Calculated properties

Calculations on Zn2ZrO4 [Pbcn] with r2SCAN yield a net magnetic moment μ of 0.00 μB per atom.
With r²SCAN+rVV10, we obtain for non-crystalline Nb0.47Bi0.24La0.15Zn0.14O1.9 (remark: a learned potential made the glass) a mass density ρm of 6.13 g cm⁻³.
With r2SCAN, we obtain for La2NiGe3 [Pmm2] a Vzz(Ni) of 4.46 ×10²¹ V/m², an asymmetry parameter of the electric field gradient at Ni of 0.94, a magnitude of the Ni quadrupole coupling constant of 17.5 MHz and a frequency of the uppermost Ni NQR line of 9.94 MHz.
With PBEsol, we obtain for Zr2TiMo3N6 [P312] a softest optical mode frequency at q = 0 (negative if unstable) of 76.27 cm-1.
Measurements on MnB2 (P6/mmm) find an ordered moment of 2.6 μB (for Mn, 77 K). Calculations on AlB2-type MnB2 [P6/mmm] with PBEsol+SOC yield a DOS within ~0.4 eV of EF of 0.265 states/eV per atom, a largest single-site spin moment (m_max) of 2.389 μB and a maximum absolute m_orb over all atomic sites of 0.007 μB.
With r2SCAN, we obtain for TaAl10 [Fd-3m] a bare intraband plasma frequency ħω_p of 2.66 eV, a lowest bulk plasmon energy of 16.31 eV, a −ε′/ε″ (633 nm) of 0.23, a solar absorptance αs (opaque) of 32 %, a daylight transmission at 10 nm thickness of 13 % and an interband ε2 averaged over 800–2500 nm of 67.
With r2SCAN, we obtain for the (10-11) surface of TiTe [P6_3/mmc] (outermost layer half a layer of Ti, subsurface Te) an on-site magnetic moment μ of the outermost Ti atoms of 0.94 μB.
With r2SCAN, we obtain for Mg2CuIn2 [Ibam] an ωp of 6.25 eV, an RMS Fermi velocity of 9.05 ×10⁵ m/s, a ρ0λ product of 12.2 ×10⁻¹⁶ Ω m², a minimum plasma energy ħω_p of 5.50 eV, a highest plasma frequency ωp in any direction of 6.67 eV and a ρ0λ along the best axis of 10.7 ×10⁻¹⁶ Ω m².
Calculations on Mn2GaN [C2/m] with r2SCAN yield a CIE 1976 lightness of 79, a CIELAB red-green coordinate a* of 1, a CIE 1976 b* coordinate of 4 and a C*ab of 4.
Experimentally, Ca3WO6 (P21/c) has a volume of 12.91 Å³/atom (diffraction). Calculations on Ca3WO6 [P21/c] with PBE+U yield an average volume per atom of 13.2 Å3/atom.
Calculations on Ir2InB2 [I4/mmm] with r2SCAN yield a real part of the dielectric function at 633 nm of 14 and an imaginary dielectric function ε2(633 nm) of 14.
With r2SCAN, we obtain for Ba2NpTiO6 [Fm-3m] a shortest Ti–O distance of 1.98 Å, a shortest Np–O distance of 2.22 Å and a shortest Ba–O distance of 2.97 Å.
Calculations on MgPdZn11 [C2/m] with r2SCAN yield a real part of the dielectric function at 633 nm of -23 and an imaginary dielectric function ε2(633 nm) of 26.
With r2SCAN, we obtain for Y2Cu2SnGe [P3m1] a DOS at the Fermi level of 0.12 per eV per atom.
With r²SCAN+rVV10, we obtain for HgGaBr [P3m1] an average volume per atom of 28.5 Å3/atom.
With HSE06, we obtain for a chromium atom occupying a silicon lattice site in orthorhombic SiSe2 a zero-phonon line energy E_ZPL for capture of an electron by the defect with charge 0 of 1.82 eV and a mean phonon energy Eph for capture of an electron by the 0 charge state of 28 meV.